At the r²SCAN level, half-Heusler YPdBi (space group F-43m) shows a mean atomic volume of 24.9 Å^3/atom. According to HSE, Al1 In1 P2 (space group P3m1) (pressurized to 1 GPa) has a mean atomic volume of 22.6 Å^3/atom. At the SevenNet-l3i5 (machine-learned potential) level, Co1 Si1 Ti1 (space group P4/nmm) (pressurized to 15 GPa) shows a mean atomic volume of 12.3 Å^3/atom. According to r2SCAN+rVV10, C8H16I4O4U (space group P2_1/c) has a mean atomic volume of 14.1 Å^3/atom. According to MACE-MPA-0 (machine-learned potential), CsRbK2CuAs2 (space group R3m) has a mean atomic volume of 40.5 Å^3/atom. At the HSE level, Bi2 O2 Se1 (space group I4/mmm) shows a mean atomic volume of 18.4 Å^3/atom. In the lab, it shows a volume of 18.49 Å³/atom (diffraction). At the GGA-PBEsol level, TaWMo4CoIr (space group Pmm2) shows a mean atomic volume of 15.0 Å^3/atom. At the GGA-PBEsol level, C2 Cu1 Ga1 Ti4 (space group P-6m2) shows a mean atomic volume of 13.0 Å^3/atom.